## SrRbCO3F (space group P-6m2, no. 187), +2% biaxial strain in the (10-10) plane, other dimensions held
M06-SX results
calculated smallest direct gap: 6.069 eV

## LiO (space group C2/m, no. 12)
HISS results
calculated smallest direct gap: 6.678 eV
experiment: LiO (P63/mmc): optical gap 3.0 eV (powder, 295 K, UV/Vis diffuse reflectance)

## BaB2O4 (space group R3c)
M11 results
calculated smallest direct gap: 11.78 eV

## KCsS (space group P4_2/mmc, no. 131)
M08-SO results
calculated smallest direct gap: 3.865 eV

## Fe2LiIO6 (space group R3, no. 146)
HISS results
calculated smallest direct gap: 3.869 eV
maximum atom-resolved spin moment: 4.148 μ_B

## InSbS3 (space group Cmc2_1, no. 36), on the lattice of InSbSe3
HSE06+D3(BJ) results
calculated smallest direct gap: 1.678 eV

## Lu2Te3 (space group Fddd, no. 70), (0 0 1) surface, 12.6 Å film
HISS+SOC results
calculated smallest direct gap: 1.812 eV

## TaAlBa2O6 (space group Fm-3m, no. 225)
PBEsol0 results
calculated smallest direct gap: 5.820 eV

## ordered Hf0.5Ti0.5O2 (space group P4/nmm, no. 129)
HLE17 results
calculated smallest direct gap: 1.528 eV

## AuCa2P (space group Fm-3m, no. 225)
WC results
calculated smallest direct gap: 0.367 eV

## wolframite TaInO4, +2.25% shear strain between [100] and [010]
DFT-r2SCAN results
calculated smallest direct gap: 4.438 eV

## Sn2Si5C (space group I-4, no. 82), +3.6% biaxial strain in the (001) plane, other dimensions held
LMBJ results
calculated smallest direct gap: 0.633 eV

## Mo2ZrO8 (space group C2/m, no. 12)
HSEsol results
calculated smallest direct gap: 4.392 eV

## PtSnTiS6 (space group R3, no. 146), -2.4% biaxial strain in the (0001) plane
HSEsol+SOC results
calculated smallest direct gap: 1.903 eV

## AlWO4 (space group C2/m, no. 12), -1.2% biaxial strain in the (001) plane
DFT-r2SCAN results
calculated smallest direct gap: 1.424 eV

## NbCuO3 (space group C2/m, no. 12), +1.5% uniaxial strain along [001]
DFT-HSE06 results
calculated smallest direct gap: 2.307 eV
experiment: unstrained NbCuO3 (C2/m): smallest direct gap 2.09 eV (powder, diffuse reflectance)